Computed values

When PbTiO3 (lead titanate) in P2_1/m, no. 11 is calculated with r²SCAN, the calculated smallest direct gap is 3.39 eV and the calculated band-gap energy (incl. SOC) is 3.19 eV.
We ran HSE on NiCm6Si2S14 in P3 and found that its calculated smallest direct gap is 2.95 eV and its calculated band-gap energy (incl. SOC) is 2.90 eV.
When ScAuS2 in C2/m, no. 12 is calculated with HSE, the calculated smallest direct gap is 2.05 eV, the calculated band-gap energy (incl. SOC) is 1.77 eV and the calculated minimum vertical band gap in the presence of SOC is 1.99 eV.
When cobalt hureaulite (Co5(HPO4)2(PO4)2·4H2O) is calculated with HSE, the calculated smallest direct gap is 4.85 eV.
We ran HSE on CuMg2P2O8 in P-1, no. 2 and found that its calculated smallest direct gap is 4.39 eV.
When Ag2CoV2S6 in C2/m is calculated with r²SCAN, the calculated smallest direct gap is 0.54 eV.
When K2CeYO4 in P2/m is calculated with HSE, the calculated smallest direct gap is 2.73 eV.
We ran r²SCAN+rVV10 on C8H10K4O13 in C2, no. 5 and found that its calculated smallest direct gap is 5.04 eV.
When Mo2ZnO4 in P1, no. 1 is calculated with HSE, the calculated smallest direct gap is 2.50 eV.
When TiRb2Se3 in Cmcm, no. 63 is calculated with HSE, the calculated smallest direct gap is 1.66 eV and the calculated band-gap energy (incl. SOC) is 1.65 eV.
We ran r²SCAN+rVV10 on Na2GeO2(OH)2·5H2O in P21 and found that its calculated smallest direct gap is 4.96 eV.
We ran HSE on LaNaRbBr5 in C2/c, no. 15 and found that its calculated smallest direct gap is 5.28 eV, its calculated band-gap energy (incl. SOC) is 5.20 eV and its calculated minimum vertical band gap in the presence of SOC is 5.20 eV.
When CeBr2Cl2 in P2/c is calculated with HSE, the calculated smallest direct gap is 2.20 eV, the calculated band-gap energy (incl. SOC) is 2.00 eV and the calculated minimum vertical band gap in the presence of SOC is 2.00 eV.
We ran HSE on Ce2SCl4 in C2/c, no. 15 and found that its calculated smallest direct gap is 4.12 eV.
We ran HSE on PuTl3Sb2Se6 in C2/m, no. 12 and found that its calculated smallest direct gap is 1.30 eV.
When Cu3P4O14 in P-1, no. 2 is calculated with HSE, the calculated smallest direct gap is 1.87 eV.
When FeTa2F12 in P-1 is calculated with HSE, the calculated smallest direct gap is 3.82 eV and the calculated band-gap energy (incl. SOC) is 3.69 eV.
When Be3ZnSe4 in Pmn2_1, no. 31 is calculated with r²SCAN+rVV10, the calculated smallest direct gap is 3.48 eV.
We ran r²SCAN+U on MgTiO4B in Pmc2_1, no. 26 and found that its calculated smallest direct gap is 1.88 eV.
When PuCe3Li3S8 in R-3m, no. 166 is calculated with HSE, the calculated smallest direct gap is 1.47 eV.
When VO2(IO3) in P2 is calculated with HSE, the calculated smallest direct gap is 2.23 eV.
We ran GW (G0W0@r²SCAN) on tarbuttite (zinc hydroxyphosphate) and found that its calculated smallest direct gap is 6.63 eV, its VBM quasiparticle weight Z is 0.80, its renormalisation factor Z at the conduction-band minimum is 0.86, its calculated band-gap energy (incl. SOC) is 6.53 eV and its calculated minimum vertical band gap in the presence of SOC is 6.63 eV.
We ran HSE on Ba2CaF6 in Immm and found that its calculated smallest direct gap is 8.72 eV and its calculated band-gap energy (incl. SOC) is 8.65 eV.
We ran HSE on Ti4YLa3O14 in R-3m, no. 166 and found that its calculated smallest direct gap is 4.48 eV and its calculated band-gap energy (incl. SOC) is 4.47 eV.
When pyrite-type ruthenium disulfide in Pa-3, no. 205 is calculated with HSE, the calculated smallest direct gap is 2.40 eV, the ρ is 6.25 g/cm³ and the energy relative to the most stable decomposition products is -489 meV atom⁻¹. As measured, it has a smallest direct gap of 1.85 eV and a density of 6.26 g/cm³ (laurite, 298 K, X-ray cell volume).
When anti-B-sesquioxide-type magnesium nitride is calculated with HSE, the calculated smallest direct gap is 2.66 eV and the calculated band-gap energy (incl. SOC) is 2.66 eV. In experiments on Mg3N2 (Ia-3), the band gap is 2.8 eV. In experiments on Mg3N2 (anti-bixbyite, Ia-3), the band gap is 2.8 eV.
When Zr2(PO4)2(SO4) (zirconium phosphate sulfate) in Pc, no. 7 is calculated with HSE, the calculated smallest direct gap is 6.31 eV.
We ran HSE on ZnSiO3 (zinc metasilicate) in Pnma, no. 62 and found that its calculated smallest direct gap is 5.17 eV.
We ran an optimally tuned hybrid on CsDyCdSe3 in Cmcm (on the r2SCAN+rVV10 structure) (remark: 4f levels left out) and found that its calculated smallest direct gap is 3.87 eV. When it is measured, the band gap is 2.51 eV (single crystal, (001) face).
We ran HSE on MoV3O6 in R3, no. 146 and found that its calculated smallest direct gap is 1.80 eV, its ρ is 5.50 g/cm³ and its energy relative to the most stable decomposition products is 23 meV atom⁻¹.
We ran HSE on Cs4RbKSb2 in P-6m2 and found that its calculated smallest direct gap is 0.94 eV, its calculated band-gap energy (incl. SOC) is 0.68 eV and its calculated minimum vertical band gap in the presence of SOC is 0.76 eV.
When C30H24F8N4O8 in P-1, no. 2 is calculated with r²SCAN+rVV10, the calculated smallest direct gap is 2.75 eV.